| Compound | Symmetry | Case | Functional | Remark | Result | measured |
|---|---|---|---|---|---|---|
| Hf₃Pt₂NiGe₃ | P3m1 | - | LDA | doubtful: it includes the strain energy of another functional's geometry | ΔEf -0.93 eV per atom | - |
| Sr₅PdPt | P2₁/m | - | r²SCAN | - | electronic DOS at the Fermi energy 0.52 per eV per atom | - |
| tetragonal Ta₅Ge₃ (110) on an orthorhombic NiGe (001) substrate | - | - | r2SCAN+rVV10 | - | work of separation 3.38 J/m^2; closest atomic contact across the interface 2.37 Å; contact potential Vc -0.50 eV | - |
| Heusler Mn2VAl | Fm-3m | - | r2SCAN0 | - | spin moment per Mn atom 4.05 Bohr magnetons; spin moment per V atom 2.62 Bohr magnetons | ordered moment = 1.5 μB (for Mn, give or take 0.3, by neutron diffraction), ordered moment = 0.9 μB (for V, by neutron diffraction) |
| Li₈CdGa₂ | R-3m | - | r²SCAN | - | colour parameter L* 92; a* (CIELAB colour) -13; CIELAB b* (+ yellow, − blue) 47; CIE 1976 a,b chroma 49 | - |
| Hg2UF6 | P-31m | - | r2SCAN+rVV10 | - | spectral width of the hyperbolic regime 1.30 eV; average interband contribution to Im(ε) in the 800–2500 nm range 0.01 | - |
| CaLa31 | Pm-3m | - | r²SCAN | - | modulus of elasticity in shear 15 GPa; modulus of elasticity in tension 36 GPa | - |
| LaFeSiN | P4/nmm | - | r²SCAN | metallic, and in good metals electrons carry most of the heat | Pugh's ductility index (B/G) 2.01; compressional wave velocity 6.01 km s⁻¹; transverse acoustic velocity 3.29 km s⁻¹; average sound velocity 3.67 km s⁻¹; Debye temperature 437 K; minimum phonon thermal conductivity 1.1 W/m-K | - |
| Ca₂Ir₃Si₅ | C2/c | - | r²SCAN | - | unscreened plasma frequency 2.15 eV; rms band velocity at the Fermi level 3.83 ×10⁵ m/s; ρλ 43.5 ×10⁻¹⁶ Ω m²; smallest intraband plasma frequency 1.71 eV; ħω_p (max) 2.44 eV; resistivity × MFP along the best axis 33.9 ×10⁻¹⁶ Ω m² | - |
| Ru₂Cu₂Zn₃Cd | Fmmm | - | SevenNet-0 (machine-learned potential) | - | softest optical mode frequency at q = 0 (negative if unstable) 38.37 cm^-1 | - |
| BaAs2B2O7 | R32 | on the lattice of BaSb2B2O7 | GGA-PBEsol | - | ε(0) 13.9 | - |
| Ge₂Se₃ | R-3m | evaluated at temperature T = 600 K | r2SCAN+rVV10 | metallic, and in good metals electrons carry most of the heat; the lattice part leaves out scattering by electrons, so may be too high | lattice heat conductivity 1.5 W/m-K; phonon thermal conductivity of the isotopically pure crystal 1.5 W/m-K; lattice thermal conductivity of a polycrystal with 100 nm grains 1.3 W/m-K; thermal diffusivity due to phonons 0.79 mm²/s; heat capacity at constant volume (Cv) 1.85 MJ/(m³ K); heat-capacity-weighted anharmonic linewidth (% of frequency) 5.9 | - |
| Cs3ZnH5 | I4/mcm | - | r²SCAN | - | dimensionless Fröhlich hole–phonon coupling constant 3.65; E_bind of the hole polaron 175 meV; hole polaron effective mass 1.8 mₑ; effective LO phonon energy ħω_LO 46 meV | - |
| Pb4Cu2Se3S2 | P-3m1 | - | r²SCAN | - | density 7.71 g cm⁻³; energy relative to competing phases 62 meV/atom; cohesive energy 3.44 eV per atom | - |
| CoAgSnGe₂ | P2/c | - | r²SCAN | - | density 8.14 g cm⁻³; energy relative to competing phases 132 meV/atom; cohesive energy 3.63 eV per atom; D(EF) 0.39 per eV per atom | - |
| wurtzite AlN | P63mc | Ge on Al's site next to a vacancy of Al | HSE | v_Al can rearrange into a lower defect | binding energy (isolated defects minus complex) for Fermi level at the valence band maximum -0.50 eV; binding energy (isolated defects minus complex) for Fermi level in the middle of the gap 1.69 eV; binding energy (isolated defects minus complex) for Fermi level at the conduction band minimum 0.08 eV; binding energy (isolated defects minus complex) for neutral defects 4.10 eV | - |
| Ca3RhGa3Ge2 | P-62m | - | LDA | - | near-Fermi-level density of states (DOS, window half-width ≈ 0.4 eV) 0.456 states/eV per atom | - |
| orthorhombic GeS₂ | - | - | r2SCAN+rVV10 and r2SCAN | - | stiffness coefficient c44 7.6 GPa; stiffness coefficient c55 20.4 GPa; stiffness coefficient c66 17.8 GPa | - |
| Sr₂Ga₂Al | C2/m | - | r²SCAN | - | stiffness coefficient c46 -4.1 GPa | - |
| ScIrAs | P-62m | - | r²SCAN | - | ΔEf -1.07 eV per atom | - |
| KCuZrSe3 | Cmcm | - | r2SCAN + spin-orbit coupling | The undoped crystal's own electrons and holes change the coefficient by 10 μV/K or more up to 10¹⁹ per cm³ at 600 K and up to 10¹⁹ at 900 K, and the second set's often at heavier doping and lower temperature too. Those values hang on the gap, and on giving electrons and holes the same relaxation time. r2SCAN usually makes a gap too narrow. HSE06 gives these bands a gap of 0.96 eV | thermopower S (undoped, a direction, 600 K) -47 uV/K; thermopower S (undoped, a direction, 900 K) -63 uV/K; undoped thermopower at 300 K with ∇T along b -201 uV/K; undoped thermopower at 600 K with ∇T along b -80 uV/K; undoped thermopower at 900 K with ∇T along b -64 uV/K | - |
| Mg₅MnS₆ | C2/m | - | r²SCAN | - | unit-cell parameter a 6.360 Å; cell length b 11.02 Å; c-axis lattice parameter 6.360 Å; density 2.915 g cm⁻³; average distance from each atom to its closest neighbor 2.595 Å; cell angle beta (conventional cell) 109.5 deg | - |
| Cs2Se | Pnma | - | r2SCAN+rVV10 | - | 1D u_rms(Cs) at 0 K 0.054 Å; 1D u_rms(Se) at 0 K 0.056 Å | - |
| ScZr₃Zn₈ | P3m1 | - | r²SCAN | - | unscreened plasma frequency 3.17 eV; rms band velocity at the Fermi level 3.51 ×10⁵ m/s; ρλ 19.0 ×10⁻¹⁶ Ω m²; smallest intraband plasma frequency 3.06 eV; ħω_p (max) 3.23 eV; resistivity × MFP along the best axis 18.8 ×10⁻¹⁶ Ω m² | - |
| NaAlS₂ | R-3m | - | v2-sregTM | - | calculated Eg^dir 1.179 eV | - |
| TiMnIrGe | F-43m | - | r²SCAN | signs depend on the cell's orientation | piezoelectric coefficient d14 -4.5 pC/N | - |
| TlSe-type TlInS2 | I4/mcm | - | r²SCAN | - | magnetization M 0.00 μB/atom | - |
| C₇H₈Br₂Pd | Pnma | - | r2SCAN+rVV10 | - | avg. Bader charge (Pd) 0.57 e; avg. Bader charge (C) -0.05 e; avg. Bader charge (H) 0.10 e; avg. Bader charge (Br) -0.49 e | - |
| Ba2OI2 | Ibam | - | r2SCAN+rVV10 | - | m*h,∥c 1.8 mₑ; hole effective mass along the a axis 1.8 mₑ; b-axis hole mass mh,b 4.3 mₑ | - |
| TaSiAs | P4/nmm | electrons | HSE06 + spin-orbit coupling | - | Seebeck coefficient α for a doping density of 1e+18/cm³ at 300 K 7 uV/K; Seebeck coefficient α for a doping density of 1e+19/cm³ at 300 K 7 uV/K; Seebeck coefficient α for a doping density of 1e+20/cm³ at 300 K 6 uV/K; Seebeck coefficient α for a doping density of 1e+21/cm³ at 300 K -17 uV/K | - |
| rhombohedral Sb | R-3m | - | r2SCAN+rVV10 | - | bulk elastic modulus 40 GPa | bulk modulus = 38.3 GPa (298 K, isothermal) |
| NaCuHf2Se5 | Cmcm | - | r2SCAN+rVV10 | - | ΔEf -1.33 eV per atom | - |